First-principles data

Compound & Space group & System & Theory & Remark & Volume [Å³ per atom] & measured \\
\hline
Sn4S4Se3Te & P3m1 & - & PBE+D3(BJ) & - & 25 & - \\
LiGa & Fd3̄m, No. 227 & biaxial ε_∥ = -3%, (001) plane & GGA-PBEsol & doubtful & 14 & unstrained LiGa (Fd-3m): volume = 14.54 Å³/atom (diffraction) \\
Na₄CTe₆O & P6̄2m, No. 189 & - & PBE+D3 & - & 29 & - \\
B2 ZrRu & Pm-3m & - & GGA-PBEsol & - & 17 & volume = 17.21 Å³/atom (diffraction) \\
Na₂AuBi & F4̄3m, No. 216 & - & r2SCAN meta-GGA & - & 23 & - \\
FeAsS (iron arsenic sulfide) & P2₁, No. 4 & - & r2SCAN meta-GGA & - & 14 & FeAsS (P-1): volume = 14.54 Å³/atom (diffraction) \\
AgZnScSe3 & R3m & - & r2SCAN meta-GGA & - & 24 & - \\
B11 TiAg & P4/nmm, No. 129 & - & r2SCAN meta-GGA & - & 17 & TiAg (P4/mmm): volume = 17.17 Å³/atom (diffraction) \\